Calculated properties

* intermetallic TiNbAl2 (P4/mmm, no. 123): DFT-r2SCAN reflectance (450 nm) 48 %, reflectance (550 nm) 49 %, reflectance (633 nm) 52 %, reflectance (650 nm) 53 %
* Cd1 Hg2 Se2 Te1 (Cmc2_1, no. 36), electron carriers: HSE06 + SOC highest power factor over relaxation time (300 K) 0.69 ×10¹⁰ W/(m K² s), highest power factor over relaxation time (600 K) 2.0 ×10¹⁰ W/(m K² s), highest power factor over relaxation time (900 K) 3.9 ×10¹⁰ W/(m K² s)
* wolframite indium orthoniobate: Boltzmann equation in r2SCAN share of the lattice thermal conductivity that is tunnelling between modes at 300 K by the Boltzmann equation in r2SCAN 3.95 %, ratio of the best direction's lattice thermal conductivity to the worst's at 300 K by the Boltzmann equation in r2SCAN 1.80, lattice thermal conductivity in r2SCAN at 300 K in the worst direction 6.84 W/(m K), mean width of the phonons, as a share of their frequency, at 300 K by the Boltzmann equation in r2SCAN 1.73 %, mean lattice thermal conductivity at 300 K by the Boltzmann equation in r2SCAN 9.75 W/(m K)
* Ba1 F1 Si1 (R-3m, no. 166): DFT-r2SCAN hole mass (in the ab plane) 2.3 m_e, hole mass (along c) 1.3 m_e
* Ba2PdHfO6 (Fm-3m): DFT-r2SCAN energy above hull 25 meV/atom, cohesive energy 5.79 eV/atom, density 7.99 g/cm³, formation energy with spin-orbit coupling -2.635 eV/atom
* a-TiO2-Ta2O5-ZrO2 (27.6 mol% ZrO2 and 14.9 mol% Ta2O5, balance TiO2): r2SCAN+rVV10 (remark: a learned potential made the glass; this method failed its lab check; its conductivities tend to be low) Allen-Feldman thermal conductivity (600 K) 1.13 W/(m K)
* B1 Ge1 Li1 O4 (I-4, no. 82), Si at the B position (SiB), at the defect's most favorable μ limit: r2SCAN with HSE06 band edges formation energy with Fermi level at valence band top (charge +1) -2.91 eV, formation energy with Fermi level at valence band top (charge 0) 2.98 eV, formation energy with Fermi level at valence band top (charge -1) 7.34 eV
* yttrium indium sulfide YIn3S6 (P2_1/m, no. 11): r2SCAN + SOC undoped carriers of each sign (900 K) 6.5e+15 per cm³
* O14 Rh1 Si2 Sr8 (C2, no. 5): r2SCAN and HSE06 strongest infrared line 890 cm-1, strongest infrared line's intensity 1518 km/mol, total infrared intensity 15694 km/mol, highest polar longitudinal frequency 973 cm-1
* strontium magnesium gold silicide SrMgAu2Si (I-4m2, no. 119): DFT-r2SCAN plasma frequency 4.66 eV, rms Fermi velocity 6.83 ×10⁵ m/s, resistivity times mean free path 16.5 ×10⁻¹⁶ Ω m², lowest plasma frequency 4.31 eV, highest plasma frequency 4.82 eV, resistivity times mean free path along best axis 15.2 ×10⁻¹⁶ Ω m²
* ordered K0.5Na0.5NbO3 (Pm, no. 6): DFT-r2SCAN distance to the next valence band 0.02 eV
* a-Si0.88Sc0.12O1.94: DFT-r2SCAN (remark: a learned potential made the glass) formation energy -2.994 eV/atom
* chromium vanadium telluride CrV2Te4 (C2/m, no. 12): DFT-r2SCAN net moment 1.1 μB/atom
* Cl1 Lu1 Mo1 O4 (P-1, no. 2), calculated at 300 K: DFT-r2SCAN lattice thermal conductivity 2.7 W/(m K), isotopically pure lattice thermal conductivity 2.8 W/(m K), lattice thermal conductivity in 100 nm grains 2.1 W/(m K), lattice thermal diffusivity 1.4 mm²/s, isochoric heat capacity 1.95 MJ/(m³ K), heat capacity weighted anharmonic linewidth percent of frequency 2.8
* intermetallic Mg2Ga2Al3 (Cmmm, no. 65): DFT-r2SCAN absorption of a small sphere in water (400 to 700 nm) 5.0 μm²/μm³, absorption of a small sphere in water (700 to 1350 nm) 1.3 μm²/μm³
* rubidium potassium uranium oxide Rb4KU3O12 (Im-3m, no. 229): DFT-r2SCAN energy of formation -2.8 eV/atom
* intermetallic LaFeNi4 (P-6m2, no. 187): DFT-r2SCAN mean Bader basin volume (La) 19.6 Å³, mean Bader basin volume (Fe) 12.3 Å³, mean Bader basin volume (Ni) 13.6 Å³
* platinum scandium oxide Pt2Sc2O7 (Fd-3m, no. 227): DFT-r2SCAN bulk modulus 226 GPa
* C2 Fe1 K1 O6 (R-3, no. 148): r2SCAN+U electron density of states mass 14 m_e, effective density of conduction states at 300 K 1.4e+21 per cm³, distance to the next conduction band of its spin 0.03 eV, hole mass 4.7 m_e, hole density of states mass 7.6 m_e, effective density of valence states at 300 K 5.2e+20 per cm³
* lithium hexafluorotitanate (Li2TiF6) (Fm-3m, no. 225): DFT-PBEsol lowest optical phonon at the zone centre (negative if imaginary) -223.1 cm⁻¹, mean electronic relative permittivity 2.346, onset of strong absorption (10 per μm) 5.119 eV, reflectance at 589 nm 6.164 %, refractive index at 589 nm 1.661, extinction coefficient at 589 nm 0.000
* crystalline Hf3ZrN4 gate on amorphous Al2O3, with 2 O/nm² at the interface: r2SCAN with HSE06 band edges (remark: a learned potential made the glass; doubtful) hole barrier 4.783 eV
* calcium tin oxide Ca3Sn2O7 (Cmc2_1, no. 36), calculated at 300 K: DFT-r2SCAN frequency below which heat is carried (50%) 68 cm-1, frequency below which heat is carried (90%) 222 cm-1
* WFeSi (F-43m): DFT-HSE06 theoretical band gap 0.6 eV
* Ce1 O8 P2 Rb3 (P-3m1, no. 164): r2SCAN+U magnetisation 0.049 T
* lanthanum palladium germanide La3Pd7Ge4 (Immm, no. 71): DFT-r2SCAN bulk modulus 113 GPa
* ruarsite (RuAsS) (P21/c), electrons: HSE06 + SOC Seebeck coefficient at 300 K (doping 1e+18 per cm³) -569 μV/K, Seebeck coefficient at 300 K (doping 1e+19 per cm³) -372 μV/K, Seebeck coefficient at 300 K (doping 1e+20 per cm³) -186 μV/K, Seebeck coefficient at 300 K (doping 1e+21 per cm³) -72 μV/K
* Fe5 Ge3 O12 (Fdd2, no. 43): r2SCAN+U electron mass (along b) 3.8 m_e, electron mass (along a) 4.2 m_e
* K2Na2Sm4Ta2O13 (C2/c): DFT-r2SCAN volume 15 Å³/atom; vs experiment: volume = 15.02 Å³/atom (294 K, diffraction)
* palladium tin telluride Pd2SnTe (P-6m2, no. 187): DFT-r2SCAN nearest neighbours (Pd–Sn) 2.75 Å, nearest neighbours (Pd–Te) 2.79 Å
* rubidium sodium plutonium bromide RbNaPuBr6 (P-31c, no. 163): r2SCAN+rVV10 volume 37 Å³/atom
* scheelite-type zirconium orthogermanate, Ga at the Zr position (GaZr), on 1 of 8 sublattice sites: DFT-r2SCAN theoretical widest gap near the Fermi level 4.145 eV, theoretical gap between filled and empty levels 0.000 eV
* sodium lithium manganese chloride Na2LiMnCl6 (P1, no. 1): r2SCAN+U energy above hull 32 meV/atom, density 2.36 g/cm³